Formula  Space group  Case  Theory  Cell volume per atom [Å^3/atom]  expt.
K2PtS2  Cmc2_1, orthorhombic  -  DFT (r2SCAN)  24.9  K2PtS2 (Immm): volume = 23.82 Å³/atom (diffraction)
Mn2SnCl6  P-31m, trigonal  -  r2SCAN+U+rVV10  24.8  -
BaCaZnP2  Cmc2_1, orthorhombic  -  DFT (r2SCAN)  24.9  -
MgNi3In2  Cmmm, orthorhombic  -  DFT (r2SCAN)  14.7  -
Sc7Rh3  P6_3mc, hexagonal  -  DFT (r2SCAN)  20.7  -
Ru6Al5Ge  Cmmm, orthorhombic  -  DFT (r2SCAN)  13.3  -
VW2Si6  Immm  at 4 GPa  PET-OMAD-S (machine-learned potential)  12.9  -
CuAgZn2  P4/mmm, tetragonal  -  DFT (r2SCAN)  14.0  -
η-AuSn4  Ccce, orthorhombic  -  PET-MAD-S 1.6 (machine-learned potential)  25.6  AuSn4 (Aea2): volume = 24.84 Å³/atom (diffraction)
Ca2Au3P  Pmm2  -  DFT (r2SCAN)  22.1  -
anti-K2NiF4-type Ca4As2O  -  -  r2SCANh  22.6  -
C12H12N2Te2  P-1, triclinic  under 8 GPa  HSE06+D3(BJ)  8.5  C12H12N2Te2 (P-1) at ambient pressure: volume = 11.63 Å³/atom (93 K, diffraction)
In7Sn2  P-31m, trigonal  -  PET-OMat-S (machine-learned potential)  27.8  -
SrCa6Zn2  C2/m, monoclinic  -  DFT (r2SCAN)  35.9  -
Sc3Se2S  Cmcm  -  r2SCAN-L  19.7  -
CoNi2  Immm, orthorhombic  -  DFT (r2SCAN)  10.5  -